formula & symmetry & system & experiment & theory & remark & highest phonon wavenumber at q = 0 (without LO–TO splitting) [cm-1] \\
\hline
CdCl2 (cadmium(II) chloride) & R-3m, no. 166 & +2.4% strain applied along the [11-20] axis & - & PBE+D3(BJ) & without LO-TO splitting & 222 \\
cubic strontium fluoride & - & (110) plane strained biaxially by +0.75% & unstrained SrF2 (fluorite, Fm-3m): highest zone-centre phonon 383 cm⁻¹ (300 K) & PBEsol & without LO-TO splitting & 283 \\
rutile germania & P4_2/mnm, no. 136 & (001) plane strained biaxially by -1.2% & unstrained GeO2 (rutile-type, P42/mnm): highest zone-centre phonon 873 cm⁻¹ (300 K, micro-Raman spectroscopy) & rigid-ion Morse (force field) & without LO-TO splitting & 1001 \\
delta-titanium dihydride & Fm-3m, no. 225 & P = 4.5 GPa & - & PBEsol & without LO-TO splitting & 1350 \\
AuCuSn2 & P-3m1, no. 164 & - & - & r2SCAN & without LO-TO splitting & 204 \\
CaZrSb2 & R-3m, no. 166 & - & - & BLYP & without LO-TO splitting & 172 \\
Tl2Ac2CdSe5 & P3m1, no. 156 & - & - & r2SCAN & without LO-TO splitting & 199 \\
Sr5Ca4C9S3 & P2_1, no. 4 & - & - & r2SCAN & without LO-TO splitting & 1716 \\
Be7Al2S10 & C2, no. 5 & - & - & r2SCAN & without LO-TO splitting & 647 \\
Co3Fe & Pm-3m, no. 221 & at the lattice parameters of Pt3Fe & - & EAM (force field) & without LO-TO splitting & 175 \\
β-tin & I4_1/amd, no. 141 & +4.5% biaxial strain parallel to (001), zero out-of-plane strain & unstrained Sn (β-Sn, I41/amd): highest zone-centre phonon 132.5 cm⁻¹ (Γ5 mode, neutron scattering) & PBE & without LO-TO splitting & 85 \\
Mo3Ag & Pm-3n, no. 223 & - & - & MACE-MPA-0 (machine-learned potential) & without LO-TO splitting & 180 \\
SnSi7 & P-4m2, no. 115 & - & - & PBEsol & without LO-TO splitting & 485 \\
ullmannite-type IrSbS & - & - & - & r2SCAN & without LO-TO splitting & 357 \\
Ga2NAs & P-4m2 & - & - & PBEsol & without LO-TO splitting & 456 \\
TiN (titanium mononitride) & - & uniaxially strained by +1.5% along [111], zero transverse strain & - & GFN1-xTB (tight binding) & without LO-TO splitting & 270 \\
L12 LaPd3 & Pm-3m, no. 221 & (001) plane strained biaxially by -1.2% & - & PET-OMAD-S (machine-learned potential) & without LO-TO splitting & 193 \\
rhombohedral BaTiO3 & R3m & at 2.5 GPa & BaTiO3 (R3m) at ambient pressure: highest zone-centre phonon 522 cm⁻¹ (single crystal, Raman scattering) & PBEsol & without LO-TO splitting & 509 \\
KLiS & P4/nmm & - & - & PBEsol & without LO-TO splitting & 410 \\
Pt2Si & I4/mmm & -1.5% biaxial strain in the (001) plane & - & PBEsol & without LO-TO splitting & 353 \\
AuVO3 & C2/m & - & - & r²SCAN+rVV10 & without LO-TO splitting & 951 \\
L10 titanium aluminide & - & P = 4 GPa & - & EAM (force field) & without LO-TO splitting & 439 \\
type-a potassium copper trifluoride & - & - & - & PBEsol+U & without LO-TO splitting & 538 \\
Po3TeO9 & R-3, no. 148 & - & - & r²SCAN+rVV10 & without LO-TO splitting & 785 \\
LiRhO2 & R-3m, no. 166 & at the lattice parameters of LiCoO2 & - & PBE & without LO-TO splitting & 592 \\
Sc3ZnC & Pm-3m, no. 221 & - & - & PBEsol & without LO-TO splitting & 407 \\
CaMg2Sb2 & P-3m1, no. 164 & (0001) plane strained biaxially by -1% & - & PBEsol & without LO-TO splitting & 247 \\
TiPt2Al & P4mm, no. 99 & - & - & PET-OMAD-S (machine-learned potential) & without LO-TO splitting & 308 \\
wurtzite boron nitride & - & (10-10) plane strained biaxially by +1% & unstrained BN (hexagonal layered (h-BN), P63/mmc): highest zone-centre phonon 1365 cm⁻¹ (powder, Raman spectroscopy) & PET-OMat-S (machine-learned potential) & without LO-TO splitting & 1097 \\
L12 trinickel silicide & - & - & - & r2SCAN & without LO-TO splitting & 338 \\
rhombohedral aluminium fluoride & - & - & - & PBEsol & without LO-TO splitting & 689 \\
cubic magnesium silicide & - & (001) plane strained biaxially by -2.25% & unstrained Mg2Si (Fm-3m): highest zone-centre phonon 267 cm⁻¹ (at 300 K) & PBEsol & without LO-TO splitting & 300 \\